CuBiSCl2 (orthorhombic Cmcm, Cmcm, 20 atoms per cell, precession-assisted 3D electron diffraction) was studied experimentally, and its volume of the unit cell equals 437 Å³.
FeTi (bcc, Pm-3m, 2 atoms per cell) was studied experimentally, and its volume of the unit cell equals 26 Å³.
As measured, Cs2PuCl4O2 (C2/m, 18 atoms per cell, 141 K, diffraction) is found to have a volume of the unit cell of 531 Å³.
WS2 (C7, P63/mmc, Z = 2) was studied experimentally, and its volume of the unit cell equals 106 Å³.
As measured, C7H3F2N (P-1, Z = 2, 174 K, diffraction) is found to have a volume of the unit cell of 307 Å³.
As measured, Pt3I8 (P41212, 44 atoms per cell) is found to have a volume of the unit cell of 1450 Å³.
SnSe (Pnma, Z = 4) was studied experimentally, and its volume of the unit cell equals 213 Å³.
C7H2BrF4NO (P-1, Z = 2, 143 K, diffraction) was studied experimentally, and its volume of the unit cell equals 389 Å³.
UCr2O6 (P-31m, 9 atoms per cell, diffraction) was studied experimentally, and its volume of the unit cell equals 100 Å³.
Na2C4O7N4H10 (P-1, Z = 2, 298 K, diffraction) was studied experimentally, and its volume of the unit cell equals 534 Å³.
Mn2NiGa (cubic parent phase, Hg2CuTi type, F-43m, Z = 4) was studied experimentally, and its volume of the unit cell equals 206 Å³.
MgCd3 (P63/mmc, Z = 2, diffraction) was studied experimentally, and its volume of the unit cell equals 170 Å³.
As measured, Gd4RuMg (F-43m, 96 atoms per cell, powder X-ray diffraction) is found to have a volume of the unit cell of 2640 Å³.
As measured, BaGe6 (Cmcm, Z = 4, 293 K, diffraction) is found to have a volume of the unit cell of 636 Å³.
As measured, RbTaCu2Se4 (Ama2, 32 atoms per cell, diffraction) is found to have a volume of the unit cell of 853 Å³.
As measured, Eu3RuO7 (Pna21, 88 atoms per cell, 150 K, diffraction) is found to have a volume of the unit cell of 1150 Å³.
As measured, SrMoO4 (scheelite, I41/a, Z = 4, 303 K, X-ray powder diffraction) is found to have a volume of the unit cell of 350 Å³.
CaAlH5 (P21/c, 56 atoms per cell, diffraction) was studied experimentally, and its volume of the unit cell equals 569 Å³.
As measured, Mn3Ni20P6 (Fm-3m, Z = 4, 295 K, Guinier-Hägg powder XRD) is found to have a volume of the unit cell of 1360 Å³.
As measured, Cr2B3 (Cmcm, Z = 4, powder, X-ray diffraction) is found to have a volume of the unit cell of 162 Å³.
ZrTc2 (MgZn2 type (C14), P63/mmc, 12 atoms per cell) was studied experimentally, and its volume of the unit cell equals 204 Å³.
As measured, SnH16Se3N7 (P-1, 54 atoms per cell, 293 K, diffraction) is found to have a volume of the unit cell of 596 Å³.
As measured, CaMg3(CO3)4 (huntite, R32, hexagonal axes, Z = 3, powder diffraction) is found to have a volume of the unit cell of 612 Å³.
(NH4)2PtCl6 (cubic, Fm-3m, Z = 4) was studied experimentally, and its volume of the unit cell equals 954 Å³.